{"formula": "Pd₃Te₄", "sg": "C2/m, no. 12", "xc": "r²SCAN", "reflectivity for light of wavelength 450 nm [%]": 61, "reflectivity for light of wavelength 550 nm [%]": 69, "reflectivity for light of wavelength 633 nm [%]": 72, "reflectivity for light of wavelength 650 nm [%]": 72}
{"formula": "NiZnGa₄", "sg": "P4/mcc, no. 124", "xc": "r²SCAN", "unscreened plasma frequency [eV]": 7.33, "square root of the mean-square Fermi velocity [×10⁵ m/s]": 9.59, "ρλ [×10⁻¹⁶ Ω m²]": 9.51, "lowest Drude plasma frequency [eV]": 7.27, "maximum plasma energy ħω_p [eV]": 7.36, "best-axis ρλ [×10⁻¹⁶ Ω m²]": 9.49}
{"formula": "MgLu3O", "sg": "Pm-3m", "xc": "OFR2", "electronic DOS in a window of about ±0.4 eV centered on the Fermi energy [states/eV per atom]": 0.591}
{"formula": "Cmce Ta3I7(110) on C2/m As2Te3(100)", "xc": "r²SCAN+rVV10", "work of separation (WoS) [J/m^2]": 0.18, "shortest nearest-neighbour distance across the interface [Å]": 3.43, "interface dipole potential [eV]": -0.14}
{"formula": "Sr₂Pt₂Zn", "sg": "Immm, no. 71", "xc": "r²SCAN", "magnitude of the Zn quadrupole coupling constant [MHz]": 26.8, "highest nuclear quadrupole resonance frequency of zinc [MHz]": 7.46}
{"formula": "Sr4Hf3ZrO12", "sg": "P-1", "xc": "r²SCAN", "electron effective mass m_e* at 14° to [1−10] [m_e]": 0.72, "m_e* at 12° from c [m_e]": 0.84, "electron effective mass m_e* at 14° to [110] [m_e]": 0.90}
{"formula": "Sc₆Bi₃Sb₂Te", "sg": "C2/m, no. 12", "xc": "r²SCAN+rVV10", "worst-axis ρ_0λ [×10⁻¹⁶ Ω m²]": 36.9}
{"formula": "double perovskite La₂MgGeO₆", "case": "zirconium incorporated on the lanthanum sublattice (Zr_{La})", "xc": "DD-RSH-CAM", "ε(+/0) − E_v [eV]": 5.69, "donor ionization energy (+/0) [eV]": 1.41, "acceptor ionization energy (0/-) [eV]": 6.31, "E_c − ε(0/-) [eV]": 0.79, "ε(-/2-) − E_v [eV]": 6.34, "E_c − ε(-/2-) [eV]": 0.76}
{"formula": "mikasaite (Fe₂(SO₄)₃)", "xc": "r²SCAN+U", "average Fe vibrational frequency ω_av [cm^-1]": 242, "average S vibrational frequency ω_av [cm^-1]": 689, "average O vibrational frequency ω_av [cm^-1]": 513}
{"formula": "BaTaN₂", "sg": "R-3m, no. 166", "xc": "PET-OMat-S (machine-learned potential)", "compression modulus [GPa]": 161}
{"formula": "half-Heusler TiCoSb", "sg": "F-43m", "case": "-1% uniaxial strain along [110]", "xc": "r²SCAN", "lowest optical phonon frequency at Γ (imaginary shown as negative) [cm^-1]": 235.9, "isotropic average of the lattice thermal conductivity tensor at 300 K [W m-1 K-1]": 25.48, "directionally averaged lattice thermal conductivity at 300 K without isotope scattering [W m-1 K-1]": 26.21, "lab value": "unstrained TiCoSb (F-43m): thermal conductivity 12 W/(m K) (300 K)"}
{"formula": "Hf2TiS4Se2", "sg": "P3m1", "case": "on the lattice of Hf2SnS4Se2", "xc": "r²SCAN+D3(BJ)", "lowest optical phonon frequency at Γ (imaginary shown as negative) [cm^-1]": 15.90}